Calculated properties

Compound & Symmetry & System & Functional & Remark & Result & expt. \\
\hline
WMo2O9 & P21/m & (001) surface & r²SCAN+rVV10 & - & surface ionization energy (IE) calculated with a semilocal XC functional 8.90 eV; surface electron affinity (semilocal DFT) 6.82 eV & - \\
Ti2LiB2H2 & R-3m, #166 & - & DFT (PBEsol) & - & mass density 3.40 g/cm³; density of states at the Fermi level 0.58 per eV per atom & - \\
HgNbO3 & P-3 & - & G0W0 with spin-orbit coupling & - & theoretical band gap E_g 3.8 eV & - \\
Ta3Sn & Pm-3n & - & DFT-LDA & - & theoretical band gap E_g 0.0 eV & band gap 0 eV (A15, a metal, no gap) \\
cubic aluminum phosphide & - & - & DFT (PBEsol) & - & VRH shear modulus G 45.79 GPa; E_VRH 116.9 GPa; C11 128.0 GPa; C12 66.39 GPa; C44 59.70 GPa; frequency of the highest optical mode at Γ in the computed cell 434.0 1/cm & - \\
AuSn2 & Fm-3m & - & WC & - & density of electronic states g(E) within roughly 0.2 eV on either side of the Fermi level 0.534 states/eV per atom; Fermi-surface average of v_F 9.611 10⁵ m/s & - \\
Li2B11C3 & Cm, #8 & - & r2SCAN meta-GGA & - & mass density 2.50 g/cm³; cohesive energy 5.98 eV atom⁻¹; density of states at the Fermi level 0.096 per eV per atom & - \\
half-Heusler titanium cobalt antimonide & - & at 2 gigapascals & DFT (PBEsol) & - & frequency of the lowest Γ-point optical mode (negative values denote imaginary frequencies) 243.3 1/cm; κ_l,avg (300 K) 26.57 W m-1 K-1; Tr(κ_L)/3 at 300 K with zero isotopic mass variance 27.20 W m-1 K-1 & TiCoSb (F-43m) at ambient pressure: thermal conductivity 19 W/(m K) (polycrystal, 295 K) \\
cadmium selenite & R-3c, #167 & - & DFT (PBEsol) & - & frequency of the lowest Γ-point optical mode (negative values denote imaginary frequencies) -421.7 1/cm & - \\
Tl3La10I4 & P31m, #157 & - & r2SCAN meta-GGA & - & mass density 7.44 g/cm³; decomposition energy ΔE_d (compound minus competing phases) 52 meV/atom; cohesive energy 3.75 eV atom⁻¹; density of states at the Fermi level 0.96 per eV per atom & - \\
α-ThSi2-type lanthanum disilicide & - & - & DFT (PBEsol) & - & frequency of the lowest Γ-point optical mode (negative values denote imaginary frequencies) 112.8 1/cm & - \\
GeSSe & P3m1 & - & PBE+D3(BJ) & doubtful: the k-points may have missed a band edge, or a crossing of bands & theoretical gap between the highest occupied and lowest unoccupied levels 0.091 eV & - \\
fluorite-type SrCl2 & Fm-3m & - & r2SCAN meta-GGA & - & mass density 3.08 g/cm³; decomposition energy ΔE_d (compound minus competing phases) -270 meV/atom; cohesive energy 4.32 eV atom⁻¹ & density 3.052 g/cm³ (fluorite, 300 K, X-ray), cohesive energy 295.2 kcal/mol \\
AuSiAsTe & I2_12_12_1, #24 & - & r²SCAN+rVV10 & - & B_0 68 GPa & - \\
Ge2SiN4 & P2_1/m, #11 & biaxially strained by -0.8% in the (010) plane & DFT (PBE) & doubtful & strain-induced change in total energy 2.454 meV/atom & - \\
hafnium silicon telluride & P4/nmm, #129 & - & linear response in PBEsol & - & λ_ep 0.17 & - \\
AuTa3 & Pm-3n, #223 & constrained to the Zr3Au lattice & r2SCAN meta-GGA & - & average nearest-neighbour interatomic distance 2.837 Å; average distance from the Ta site to its 14 nearest neighbors 3.202 Å & - \\
TiPbSe3 & P4mm, #99 & - & DFT (PBE) & - & density of electronic states g(E) within roughly 0.2 eV on either side of the Fermi level 0.115 states/eV per atom & - \\
BaHg3Se4 & I222 & - & r²SCAN+rVV10 & - & rigidity modulus 15 GPa; Young's modulus of elasticity 40 GPa & - \\
Mg2SiTe4 & Pnma, #62 & - & r2SCAN meta-GGA & - & net magnetic moment μ 0.0 μB per atom & - \\
TiVMo2O6 & R3 & - & r²SCAN+U+rVV10 & - & largest atomic magnetic moment 2.04 μB; E(lowest non-FM order) − E(FM) -231 meV per magnetic atom & - \\
Al3GaGd2 & R-3m, #166 & - & r2SCAN meta-GGA & - & rigidity modulus 66 GPa; Young's modulus of elasticity 157 GPa & - \\
RbInH2 & Pmma & - & r2SCAN meta-GGA & - & mass density 3.68 g/cm³; decomposition energy ΔE_d (compound minus competing phases) 32 meV/atom; cohesive energy 2.16 eV atom⁻¹ & - \\
Pd3Cs2S4 & Fmmm, #69 & - & HSE06 hybrid DFT & - & theoretical E_g (direct) 2.49 eV & - \\